Calculated properties

Crystal  Space group  System  Functional  Cell volume per atom [Å³ per atom]  experimental value
KIrSe2  R-3m  -  BLYP  24.7  -
triclinic C34H44  P-1  under 3 GPa pressure  r2SCAN+rVV10  6.9  C34H44 (P-1) at ambient pressure: volume = 8.63 Å³/atom (223 K, diffraction)
tetragonal Hf2PdSi2  P4/mbm  -  r²SCAN  16.4  -
hexagonal ZrMn6AlSn5  P-6m2  -  r²SCAN  18.1  -
tetragonal BaSrZrTaO6  P42/mmc  -  r²SCAN  14.0  -
monoclinic Cu3AsSe4  Pc  -  r²SCAN  21.1  -
rhombohedral CaMnF6  R-3  (0001) biaxial strain, ε = +1.5%  HISS  16.1  -
triclinic ordered KAgCdSe1.5S0.5  P1  -  r²SCAN  28.5  -
rhombohedral ordered Sc0.5Al0.5YN2  R-3m  -  OFR2  12.1  -
cubic Hf3Al3N  Fd-3m  -  r²SCAN  15.9  -
BaB6  Pm-3m  -  LDA  10.6  volume = 11.11 Å³/atom (diffraction)
tetragonal MnPt5Ag2  I4/mmm  -  r²SCAN  15.6  -